Computed values

LiMn6Ge4Si2 in P6/mmm, hexagonal; DFT (r2SCAN); density: 6.31 g/cm³; energy above competing phases: 74 meV/atom; cohesive energy: 3.71 eV/atom; states at Fermi level: 0.30 per eV per atom
B2Te5 in I4/m, tetragonal; rev-vdW-DF2; hole mass (harmonic mean over directions): 0.300 m_e; shear modulus (Hill average): 25.50 GPa; Young's modulus (Hill average): 59.11 GPa; elastic constant C11: 57.77 GPa; elastic constant C12: 0.10 GPa
calcium yttrium telluride (CaY2Te4) in Fd-3m, cubic; r²SCAN+rVV10; net magnetic moment: 0.00 μB per atom
C2P8S8 in P-1, triclinic; r²SCAN+D4; density: 2.16 g/cm³; energy above competing phases: 128 meV/atom
rubidium lithium sulfide (RbLiS) in P4/nmm, tetragonal; time-dependent LDA; main peak of electron energy loss by TDDFT: 21.0 eV
monoclinic ZrO2 in P21/c; PET-OMAD-S (machine-learned potential); volume: 11.6 Å³ per atom [experiment: volume = 11.70 Å³/atom (diffraction)]
TbScO3 in Pnma; DFT (r2SCAN); static dielectric constant: 24.6 [experiment: TbScO3 (amorphous): static permittivity = 26 (thin film on Si, EOT plots)]
barium cadmium telluride (Ba4Cd21Te5) in P321, trigonal; r²SCAN+rVV10; density: 6.94 g/cm³; energy above competing phases: 49 meV/atom; cohesive energy: 2.20 eV/atom; states at Fermi level: 0.18 per eV per atom
lithium manganese iron sulfide (LiMnFe2S4) in I-42m, tetragonal; DFT (r2SCAN); formation energy: -0.87 eV per atom
Ga2PAs in R-3m, rhombohedral; DFT (PBEsol); density: 5.800 g/cm³; mean distance to the nearest neighbour: 2.568 Å; lattice constant a: 3.637 Å; lattice constant c: 18.40 Å; mean distance from the Ga site to its 6 nearest neighbours: 2.601 Å
PbAs2O6 in P-31m, trigonal, on the lattice of PbSb2O6; PET-OMAD-S (machine-learned potential); lowest optical phonon at the zone centre (negative if imaginary): 44.94 cm⁻¹
copper cadmium scandium telluride (CuCd2ScTe4) in R-3m, rhombohedral; hybrid DFT (HSE06); computed least direct gap: 1.97 eV
Pd5Bi3 in P63/mcm; DFT (PBE); density: 11.59 g/cm³; energy above competing phases: 41 meV/atom; cohesive energy: 3.51 eV/atom; states at Fermi level: 0.64 per eV per atom
CuI doped to 10^15 cm⁻³ with zinc, grown at 200 °C in 10^−3 bar of hydrogen with the anion chemical potential a fraction 1 of the way from the anion-poor to the anion-rich limit, and subsequently annealed at 200 °C; VASP (PBEsol with hybrid band edges) (remark: hydrogen from H2 or its compound with the anion, whichever gives it the lower chemical potential); log10 of the holes per cm³: 19.03; log10 of the compensating charge per cm³: 16.09
InAlPAs in Pmm2, orthorhombic, -1.5% biaxial strain in the (001) plane; PBEsol on HSE06 bands+SOC; electron mobility at 300 K (mean over directions): 373.7 cm²/(V s); electron mobility at 300 K (in the strained plane, on average): 307.4 cm²/(V s); electron mobility at 300 K (normal to the strained plane): 506.1 cm²/(V s); hole mobility at 300 K (mean over directions): 275.1 cm²/(V s); hole mobility at 300 K (in the strained plane, on average): 312.5 cm²/(V s); hole mobility at 300 K (normal to the strained plane): 200.3 cm²/(V s)
WSeBr4 in I4, tetragonal; r²SCAN+D4; density: 4.97 g/cm³; energy above competing phases: 18 meV/atom